Simulation summary

| Formula | Space group | Case | Theory | Remark | Result | lab value |
|---|---|---|---|---|---|---|
| CuAu2TaTe4 (copper gold tantalum telluride) | P-42m, tetragonal | - | r²SCAN+rVV10 | - | modulus of rigidity 20 GPa; Young's modulus 51 GPa | - |
| YTiO3Br | C2/m, monoclinic | - | DFT (r2SCAN) | - | volumetric mass density 4.66 g/cm^3; signed distance to the hull of all other phases (positive above) -6 meV/atom; atomisation energy per atom 6.38 eV/atom | - |
| rubidium fluoroborate | I41/amd, tetragonal | - | r²SCAN+rVV10 | - | ΔEf -3.28 eV/atom | RbBF4 (Pnma): formation enthalpy = -1880 kJ/mol, or -3.247 eV/atom (298.15 K, National Bureau of Standards critical evaluation of thermochemical measurements) |
| GeRuO4 | I41md, tetragonal | - | hybrid DFT (HSE06) | - | V/N 9.9 Å3/atom | - |
| ZnMnFe2S4 (zinc manganese iron sulfide) | I-42m, tetragonal | - | DFT (r2SCAN) | the magnetic order is undecided | net magnetic moment μ 0.00 μB per atom | - |
| MnCrF6 (manganese chromium fluoride) | P-1, triclinic | - | DFT (PBE) | - | maximum on-site magnetic moment 3.37 μB; saturation magnetization 0.00 T; energetic preference for ferromagnetism over the lowest-lying alternative ordering -6 meV per magnetic atom | - |
| Sr2BiTaO6 (strontium bismuth tantalum oxide) | C2/m, monoclinic | - | r²SCAN with spin-orbit coupling | - | r²SCAN band gap including spin–orbit coupling 2.15 eV | - |
| Ni6Ga2C (nickel gallium carbide) | Fm-3m, cubic | - | DFT (r2SCAN) | - | volumetric mass density 8.74 g/cm^3; signed distance to the hull of all other phases (positive above) 19 meV/atom; atomisation energy per atom 4.81 eV/atom; DOS(EF) 0.75 per eV per atom | - |
| dhcp cobalt metal | - | substitutional Fe (Fe_Co) (site 2 of 2), dopant: Fe, 25% | DFT (PBE) | - | lattice parameter along the a axis 2.502 Å; lattice parameter c 8.165 Å; average distance from the dopant site to its 12 nearest neighbors 2.518 Å; per-atom volume change ΔV/V0 2.080 % | - |
| Cs5RbPdTe2 (cesium rubidium palladium telluride) | I-4m2, tetragonal | - | DFT (PBE) | - | net magnetic moment μ 0.00 μB per atom | - |
| B11 TiAg | - | - | DFT (r2SCAN) | - | volumetric mass density 7.55 g/cm^3; signed distance to the hull of all other phases (positive above) -22 meV/atom; atomisation energy per atom 3.83 eV/atom; DOS(EF) 0.33 per eV per atom | - |
| olivine manganese(II) orthogermanate | - | - | DFT (r2SCAN) | - | ΔEf -1.90 eV/atom | - |
| intermetallic Sc2CoIn | P4/mmm, tetragonal | - | DFT (PBEsol) | the magnetic order is undecided | maximum on-site magnetic moment 0.71 μB; saturation magnetization 0.08 T; modulus of the electron spin polarization P(EF) 16 %; energetic preference for ferromagnetism over the lowest-lying alternative ordering 4 meV per magnetic atom | - |
| Cs2CuCrCl6 | Fm-3m | - | r²SCAN+U | - | V/N 24.8 Å3/atom | - |
| BiBrCl2 | C2/m, monoclinic | - | r²SCAN+D4 | - | ΔEf -1.05 eV/atom | - |
| zinc-blende ZnSe | F-43m | +1% biaxial strain in the (111) plane | Stillinger-Weber (force field) | - | softest optical mode frequency at q = 0 (negative if unstable) 333.3 cm^-1 | - |
| intermetallic VNi2Pd4Pt3 | P2/m, monoclinic | - | DFT (r2SCAN) | - | net magnetic moment μ 0.30 μB per atom | - |
| rock-salt LaS | Fm-3m | -0.8% biaxial strain in the (001) plane | DFT (PBEsol) | - | softest optical mode frequency at q = 0 (negative if unstable) 265.8 cm^-1; 300 K lattice-scattering resistivity in the basal plane 13.43 uOhm cm; c-axis resistivity due to electron-phonon scattering at 300 K 14.38 uOhm cm; total EPC strength λ 0.359; average distance an electron travels between collisions at 300 K 8.382 nm | unstrained LaS (NaCl type, Fm-3m): resistivity = 30 μΩ cm; unstrained LaS (cubic, Fm-3m): resistivity = 25 μΩ cm |
| Sr2La3Ge3 (strontium lanthanum germanide) | P63/mcm, hexagonal | - | DFT (r2SCAN) | - | maximum on-site magnetic moment 0.08 μB; modulus of the electron spin polarization P(EF) 21 % | - |
| CrTiV2O6 (chromium titanium vanadium oxide) | R3, rhombohedral | - | r²SCAN+rVV10 | - | net magnetic moment μ 0.20 μB per atom | - |
| La3YO6 | P3m1 | -1% uniaxial strain along [1-100] | DFT (PBE) | - | avg. transverse strain εT 0.487 % | - |
| NbO2Br2 | P-1, triclinic | - | r²SCAN+D4 | - | volumetric mass density 4.59 g/cm^3; signed distance to the hull of all other phases (positive above) 22 meV/atom | - |
| RbSnI2Cl | Pnma, orthorhombic | - | hybrid DFT (HSE06) | - | calculated direct band gap 1.53 eV; volumetric mass density 3.99 g/cm^3; signed distance to the hull of all other phases (positive above) 12 meV/atom | - |
| behoite (beryllium dihydroxide) | - | - | G0W0@r²SCAN | - | calculated direct QP gap (G₀W₀+SOC) 9.09 eV; calculated difference between the direct and fundamental band gaps (G0W0+SOC) 0.00 eV | - |
| Li2V8Au3H7 (lithium vanadium gold hydride) | Cmme, orthorhombic | - | DFT (PBEsol) | - | V/N 9.8 Å3/atom | - |
| GdYF6 (gadolinium yttrium fluoride) | P21/m, monoclinic | - | DFT (r2SCAN) | the magnetic order is undecided | maximum on-site magnetic moment 6.89 μB; saturation magnetization 0.83 T; energetic preference for ferromagnetism over the lowest-lying alternative ordering 0.0 meV per magnetic atom | - |
| intermetallic TiAg2In | Fm-3m, cubic | - | MS2 | doubtful: it includes the strain energy of another functional's geometry | ΔEf -0.07 eV/atom | - |
| intermetallic SrPd4Sn2 | I4/mcm, tetragonal | - | DFT (PBE) | - | volumetric mass density 8.57 g/cm^3; atomisation energy per atom 3.92 eV/atom; DOS(EF) 0.42 per eV per atom | - |
| ScTi2Al7 | Cmmm | - | DFT (r2SCAN) | - | volumetric mass density 3.37 g/cm^3; signed distance to the hull of all other phases (positive above) 10 meV/atom; atomisation energy per atom 4.32 eV/atom; DOS(EF) 0.40 per eV per atom | - |
| PbReO4F | P21, monoclinic | - | r²SCAN with spin-orbit coupling | - | r²SCAN spin-splitting energy ΔE at the VBM 6 meV; r²SCAN spin-splitting energy ΔE at the CBM 122 meV; Rashba coupling strength αR at the bottom of the conduction band in r2SCAN 0.59 eV Å; proportion of conduction band edge spin polarization along one axis, r2SCAN meta-GGA 100 %; overall weight of one spin axis in the CB-edge spin texture with the r2SCAN meta-GGA 100 % | - |
| thallium(I) pertechnetate | I41/a, tetragonal | - | DFT (r2SCAN) | - | ΔEf -1.47 eV/atom | - |
| InSeCl | R3m | - | a calculation of effective masses (r²SCAN on HSE06+D3's structure, without spin-orbit coupling) | - | ⟨mh*⟩ 1.06 mₑ; electron effective mass for density of states calculations 1.05 mₑ; m*e along the lightest axis 0.44 mₑ; effective electron mass mn* in the direction of largest mass 0.65 mₑ; interband spacing to the next-higher band at the electron band edge 2.98 eV; m*_DOS,h 4.35 mₑ | - |